DFT results

r2SCAN+rVV10 predicts that Li2ZrCl6 (lithium hexachlorozirconate) (space group P-31c) has a calculated band gap of 3.9 eV. HSE06 hybrid DFT predicts that Sn2TeSe2 (space group Immm) has a calculated band gap of 0.0 eV. DFT (PBEsol) predicts that TiPtGe2 (space group Pmc2_1) has a calculated band gap of 0.0 eV. HISS predicts that YPdAu4 (space group R3m) has a calculated band gap of 0.0 eV. r2SCAN+rVV10 predicts that C10H10Cl4I2N2O2U (space group C2/m) has a calculated band gap of 2.3 eV. r2SCAN meta-GGA gives NbMo3Co3 (space group P-6m2) (-2.25% uniaxial strain along [11-20]) a calculated band gap of 0.0 eV. HSE06 hybrid DFT predicts that C14H24Cu2O18 (space group P-1) has a calculated band gap of 3.5 eV. DFT (PBEsol) predicts that InGa2NAs2 (space group Imm2) has a calculated band gap of 0.0 eV. HSE06 hybrid DFT gives K2SmTmTe4 (space group P2/m) (remark: 4f levels left out) a calculated band gap of 1.9 eV. HSE06 hybrid DFT gives Ti2Co2SiGe (space group Pmc2_1) (Pmc21 order with 25% unlike pairs) a calculated band gap of 0.0 eV. optB86b-vdW predicts that YNbO4 (yttrium orthoniobate) (space group P2/c) (on the lattice of InNbO4) has a calculated band gap of 3.5 eV. As measured, unstrained YNbO4 (monoclinic fergusonite, C2/c) has a band gap of 4.55 eV (powder, UV-vis diffuse reflectance). HSE06 hybrid DFT predicts that K2CuFeCl6 (space group Fm-3m) has a calculated band gap of 1.6 eV.